First-principles data

Crystal & Space group & Theory & Remark & Volume per atom [Å3/atom] & experiment \\
\hline
Mn2Li3Au3 & Pmmm & r2SCAN & not the ground state & 15.9 & - \\
Rb$_3$Y$_2$PuO$_6$ & C2/m, no. 12 & r2SCAN & - & 17.6 & - \\
Hf$_6$Zr$_2$N & Fm$\bar{3}$m, no. 225 & r2SCAN & - & 20.3 & - \\
SrZrP2 & R-3m & r2SCAN & - & 23.1 & - \\
Sr$_3$HfV$_2$O$_9$ & C2, no. 5 & r2SCAN+U & - & 12.3 & - \\
galena (PbS) & - & HSEsol & - & 25.6 & volume = 26.06 Å³/atom (250 K, diffraction) \\
full-Heusler Pd$_2$HfIn & - & r2SCAN & - & 17.5 & - \\
Na$_2$ScPSe$_2$S$_2$ & P2/m, no. 10 & PBEsol & - & 20.5 & - \\
Al₂BiSe₅ & No. 12 & r2SCAN+rVV10 & - & 26.5 & - \\
TaNb$_5$In$_2$ & I4/mmm, no. 139 & r2SCAN+SOC & - & 18.8 & - \\
RbTa$_3$Mo$_6$Si$_{18}$N$_{36}$ & P$\bar{6}$, no. 174 & r2SCAN & - & 13.0 & - \\
Pd$_2$GeP$_2$Se & P$\bar{1}$, no. 2 & r2SCAN+rVV10 & - & 18.3 & - \\